Calculated properties

1. ytterbium iron germanide YbFe6Ge6 [P6/mmm]: r2SCAN formation energy relative to the convex hull 0.0 meV/atom, E_coh 4.30 eV/atom, DOS at EF 0.26 per eV per atom, γ_bare 7.8 mJ/(mol K²), crystallographic density Dx 8.51 g/cc, formation energy with SOC -0.202 eV/atom
2. intermetallic Nb4VMo [P-3m1]: r2SCAN formation energy relative to the convex hull 65 meV/atom, E_coh 6.01 eV/atom, DOS at EF 1.06 per eV per atom, γ_bare 15.06 mJ/(mol K²), crystallographic density Dx 8.49 g/cc
3. intermetallic La2NiRh [Fm-3m]: r2SCAN formation energy relative to the convex hull 104 meV/atom, E_coh 4.93 eV/atom, DOS at EF 0.54 per eV per atom, γ_bare 5.08 mJ/(mol K²), crystallographic density Dx 8.11 g/cc
4. intermetallic MnRh14Pt [P4/mmm]: r2SCAN formation energy relative to the convex hull 31 meV/atom, E_coh 5.38 eV/atom, DOS at EF 1.17 per eV per atom, γ_bare 44.3 mJ/(mol K²), crystallographic density Dx 12.69 g/cc, formation energy with SOC -0.065 eV/atom
5. intermetallic Ca3Y3Pt4 [Amm2]: r2SCAN formation energy relative to the convex hull 54 meV/atom, E_coh 5.15 eV/atom, DOS at EF 0.64 per eV per atom, γ_bare 15.1 mJ/(mol K²), crystallographic density Dx 8.08 g/cc, formation energy with SOC -0.987 eV/atom
6. intermetallic Ba3Au3Zn8 [C2/m]: r2SCAN formation energy relative to the convex hull 83 meV/atom, E_coh 2.37 eV/atom, DOS at EF 0.36 per eV per atom, γ_bare 11.8 mJ/(mol K²), crystallographic density Dx 7.91 g/cc, formation energy with SOC -0.370 eV/atom
7. intermetallic Ru3Ir [Pmmn]: r2SCAN formation energy relative to the convex hull 0.0 meV/atom, E_coh 6.56 eV/atom, DOS at EF 0.76 per eV per atom, γ_bare 7.16 mJ/(mol K²), crystallographic density Dx 15.06 g/cc, formation energy with SOC -0.059 eV/atom
8. V6AlP [Pm-3]: r2SCAN formation energy relative to the convex hull 74 meV/atom, E_coh 4.81 eV/atom, DOS at EF 1.11 per eV per atom, γ_bare 21.04 mJ/(mol K²), crystallographic density Dx 5.84 g/cc
9. Sb4 Sn5 Te1 [Immm]: r2SCAN+rVV10 formation energy relative to the convex hull 18 meV/atom, E_coh 3.15 eV/atom, DOS at EF 0.38 per eV per atom, γ_bare 9.1 mJ/(mol K²), crystallographic density Dx 6.94 g/cc, formation energy with SOC -0.046 eV/atom
10. cerium silver antimonide CeAgSb2 [P4/nmm]: r2SCAN+rVV10 formation energy relative to the convex hull 0.0 meV/atom, E_coh 4.06 eV/atom, DOS at EF 0.59 per eV per atom, γ_bare 5.56 mJ/(mol K²), crystallographic density Dx 7.98 g/cc, formation energy with SOC -0.786 eV/atom [measured: Sommerfeld coefficient 64.8 mJ/(mol K²) (on a single crystal)]
11. intermetallic Y3Ga2Al7 [Cmmm]: r2SCAN formation energy relative to the convex hull 69 meV/atom, E_coh 4.03 eV/atom, DOS at EF 0.30 per eV per atom, γ_bare 8.4 mJ/(mol K²), crystallographic density Dx 4.16 g/cc
12. intermetallic BaAu3In4 [P4/mmm]: r2SCAN formation energy relative to the convex hull 0.0 meV/atom, E_coh 3.28 eV/atom, DOS at EF 0.38 per eV per atom, γ_bare 7.20 mJ/(mol K²), crystallographic density Dx 9.77 g/cc, formation energy with SOC -0.554 eV/atom
13. intermetallic La2CoAl8 [P4/mmm]: r2SCAN formation energy relative to the convex hull 150 meV/atom, E_coh 4.08 eV/atom, DOS at EF 0.32 per eV per atom, γ_bare 8.1 mJ/(mol K²), crystallographic density Dx 4.24 g/cc
14. lanthanum ruthenium selenide La4RuSe3 [P2/c]: r2SCAN+rVV10 formation energy relative to the convex hull 18 meV/atom, E_coh 5.71 eV/atom, DOS at EF 0.56 per eV per atom, γ_bare 10.56 mJ/(mol K²), crystallographic density Dx 6.53 g/cc
15. intermetallic ScAgAl [P-62m]: r2SCAN formation energy relative to the convex hull 31 meV/atom, E_coh 3.88 eV/atom, DOS at EF 0.33 per eV per atom, γ_bare 2.31 mJ/(mol K²), crystallographic density Dx 5.34 g/cc
16. La2Rh2Au3 [C2/m]: r2SCAN formation energy relative to the convex hull 77 meV/atom, E_coh 4.82 eV/atom, DOS at EF 0.43 per eV per atom, γ_bare 7.00 mJ/(mol K²), crystallographic density Dx 12.03 g/cc, formation energy with SOC -0.680 eV/atom